distorted-rutile NbO2 (I41/a): calculated and measured properties

Cohesive energy: lab: 6.9272 eV per atom (tetragonal, 0 K) | calculated: r2SCAN+rVV10 6.99 eV/atom; diffusion Monte Carlo, on the r2SCAN structure 6.85 eV/atom; r2SCAN 6.83 eV/atom
C12: lab: 93 GPa (295 K, ultrasonic velocities) | calculated: PBE 121 GPa; r2SCAN+D3 122 GPa; PBEsol 112.1 GPa; LAK 127 GPa; MACE-MPA-0 (machine-learned potential) 131.3 GPa; revPBE+D3 111 GPa; PBE0 104 GPa; HISS 91.3 GPa; HSE06 107.8 GPa; BLYP 123 GPa; PBE+D3 113 GPa; r2SCAN 125 GPa; r2SCAN+rVV10 123 GPa; LDA 123 GPa
Bulk modulus: lab: 236 GPa (distorted rutile (alpha), single crystal, ultrasonic measurements); 235 GPa | calculated: BLYP 198 GPa; r2SCAN+D3 242 GPa; PBE 212 GPa; HSE06 242.7 GPa; revPBE 196 GPa; B3LYP 226 GPa; LDA 236 GPa; r2SCAN+D4 240 GPa; revPBE+D3 220 GPa; r2SCAN 237 GPa; RPBE 189 GPa; PBEsol 227 GPa; PBE0 243 GPa; BEEF-vdW 201 GPa
Band gap: lab: 0.88 eV | calculated: optB86b-vdW 0.38 eV; HSE06 1.50 eV; vdW-DF-cx 0.41 eV; GW (G0W0@HSE06) 1.78 eV; GW (G0W0@r2SCAN) 1.27 eV; r2SCAN 0.71 eV; PBE0 2.20 eV; DD-r2SCANH 1.42 eV; G0W0 with spin-orbit coupling 1.25 eV; LAK 0.96 eV; PBE+D3 0.46 eV; r2SCANh 1.38 eV; PBE 0.45 eV; PBEsol 0.40 eV
C33: lab: 388 GPa (single crystal, 293 K) | calculated: LDA 426 GPa; SevenNet-l3i5 (machine-learned potential) 343.3 GPa; revPBE 326 GPa; HSE06 409.7 GPa; r2SCANh 408 GPa; r2SCAN 392 GPa; vdW-DF2 322 GPa; RPBE 316 GPa; r2SCAN0 437 GPa; PBE 352 GPa; PBEsol 393 GPa; LAK 363 GPa; B3LYP 380 GPa; PBE0 411 GPa
C13: lab: 173 GPa (295 K, ultrasonic velocities); 171 GPa (low-temperature phase (distorted rutile), single crystal, low temperature) | calculated: PBE 158 GPa; PBEsol 181.8 GPa; BLYP 142 GPa; PET-OMat-S (machine-learned potential) 157.6 GPa; revTPSS 176 GPa; r2SCAN+D3 180 GPa; PBE+D3 169 GPa; LDA 194 GPa; HSE06 176 GPa; PBE0 176 GPa; r2SCAN 176 GPa; r2SCAN+rVV10 182 GPa; HISS 183.5 GPa; SevenNet-l3i5 (machine-learned potential) 173.6 GPa
Poisson's ratio: lab: 0.318 (tetragonal, 298 K, Hill average from single-crystal constants, ultrasonic pulse); 0.319 (tetragonal, 296 K, Hill average from single-crystal constants, ultrasonic pulse) | calculated: LDA 0.343; r2SCAN 0.33; PBEsol 0.337; HSEsol 0.328; B3LYP 0.309; PBE0 0.318; HSE06 0.319; r2SCAN+D3 0.332; PBE 0.328; revTPSS 0.337; r2SCAN0 0.317; SevenNet-l3i5 (machine-learned potential) 0.363; LAK 0.32; BLYP 0.318
Lattice constant a: lab: 13.7 Å (low-temperature tetragonal, 298 K); 13.71 Å (tetragonal, distorted rutile superstructure, X-ray diffraction) | calculated: HSEsol 13.62 Å; PBE0 13.72 Å; HSE06 13.71 Å; LAK 13.84 Å; BEEF-vdW 13.83 Å; LDA 13.51 Å; r2SCAN0 13.69 Å; r2SCAN+D4 13.7 Å; r2SCAN 13.72 Å; PBEsol 13.63 Å; PBE+D3 13.7 Å; PBE 13.79 Å; vdW-DF-cx 13.66 Å; optB86b-vdW 13.71 Å
Grüneisen parameter at 300 K: lab: 1.239 (tetragonal, 298 K, Hill average from single-crystal constants, ultrasonic pulse) | calculated: r2SCAN, quasi-harmonic to first order 0.59; r2SCAN 0.55
Heat capacity at 300 K: lab: 57.45 J/(mol K) (heat capacity, single crystal, 298 K) | calculated: r2SCAN 57.6 J/(K mol NbO2); r2SCAN, quasi-harmonic to first order, at constant pressure, with the electrons' part, if any 57.6 J/(K mol NbO2)